Q: What does r²SCAN+rVV10 give for K2Se5 [P212121]?
A: The volume is 29 Å³/atom.

Task: estimate the GGA-PBEsol result for Nb2IrBe2 intermetallic [No. 71].
Answer: volume 13 Å³/atom

As measured, BiTaO4 (Pnna) has a volume of 13.72 Å³/atom (diffraction).
Task: estimate the r²SCAN+D4 result for bismuth orthotantalate (BiTaO4) [No. 52].
Answer: volume 14 Å³/atom

Task: estimate the SevenNet-l3i5 (machine-learned potential) result for MnSn6 intermetallic [No. 63] (at 2 GPa).
Answer: volume 24 Å³/atom

Task: estimate the PET-MAD-S 1.6 (machine-learned potential) result for BaSnSSe [No. 25].
Answer: volume 32 Å³/atom

Measurements on WCo3 (P63/mmc) find a volume of 11.69 Å³/atom (diffraction).
Q: What does GGA-PBEsol give for chi-WCo3 (spins ferromagnetic)?
A: The volume is 11 Å³/atom.

Q: What does r²SCAN+rVV10 give for SrTh2N3F [R-3m]?
A: The volume is 17 Å³/atom.

Task: estimate the r²SCAN result for GeSe2 [C2/c].
Answer: volume 28 Å³/atom

Experiment gives MnCo2Sn (Fm-3m) a volume of 13.57 Å³/atom (diffraction).
Task: estimate the PET-OMat-S (machine-learned potential) result for full-Heusler MnCo2Sn.
Answer: volume 13 Å³/atom

Q: What does r²SCAN give for ScCoRuP2 (scandium cobalt ruthenium phosphide) [No. 119]?
A: The volume is 14 Å³/atom.

Task: estimate the SOGGA result for AgFeIr2 [Fm-3m].
Answer: volume 14 Å³/atom

Q: What does rev-vdW-DF2 give for Nb2Re2S5Te3 [P3m1] (+2% biaxial strain in the (0001) plane)?
A: The volume is 21 Å³/atom.

Task: estimate the r²SCAN+U result for MnHf4(PO4)6 [No. 148].
Answer: volume 14 Å³/atom

Q: What does r²SCAN give for a random alloy of CoxFe1−xB (x = 0.25) [No. 62]?
A: The volume is 8 Å³/atom.

Task: estimate the HSE result for Ga4SnSb2Se [No. 121].
Answer: volume 28 Å³/atom

Q: What does DFT-LDA give for RuNi intermetallic [No. 164]?
A: The volume is 12 Å³/atom.

Task: estimate the BEEF-vdW result for MgCuZn2O4 (magnesium copper zinc oxide) [No. 121] (at 6 GPa).
Answer: volume 12 Å³/atom

Q: What does r²SCAN give for Sc3Fe4Ge4 [Immm]?
A: The volume is 16 Å³/atom.

Experiment gives PbF2 (Fm-3m) a volume of 17.46 Å³/atom (diffraction).
Q: What does r²SCAN give for fluorite-type plumbous fluoride?
A: The volume is 17 Å³/atom.

Task: estimate the r²SCAN+U result for CoPtAsO6 [P-31c].
Answer: volume 10 Å³/atom

Q: What does r²SCAN give for Ba3Pt4Ga2 intermetallic [No. 12]?
A: The volume is 26 Å³/atom.

Task: estimate the r²SCAN+rVV10 result for Cs3K2CuSb2 (cesium potassium copper antimonide) [No. 166].
Answer: volume 39 Å³/atom

Task: estimate the r²SCAN result for Cs2PrNpO6 (cesium praseodymium neptunium oxide) [No. 225].
Answer: volume 18 Å³/atom

Task: estimate the r²SCAN+rVV10 result for Ba4Pt [Cmce].
Answer: volume 53 Å³/atom

Task: estimate the HSE result for Sc2Ni2Ge (scandium nickel germanide) [No. 71].
Answer: volume 16 Å³/atom

Task: estimate the r²SCAN result for WNi2Pd5 intermetallic [No. 55].
Answer: volume 14 Å³/atom

Task: estimate the GGA-PBEsol result for Y2Pt3PdCd2 intermetallic [No. 8].
Answer: volume 20 Å³/atom

Task: estimate the r²SCAN result for CrMn2Pt [I4/mmm].
Answer: volume 15 Å³/atom

Q: What does OFR2 give for BaIn2Ga2 intermetallic [No. 139] (+3.6% biaxial strain in the (110) plane)?
A: The volume is 26 Å³/atom.

Q: What does HSE give for GaMoO4F [No. 129] (at 8 GPa)?
A: The volume is 12 Å³/atom.

Q: What does r²SCAN give for Ga2AlB2As5 [No. 8]?
A: The volume is 19 Å³/atom.

Q: What does r²SCAN give for Ag2HgSiSe4 [No. 121]?
A: The volume is 26 Å³/atom.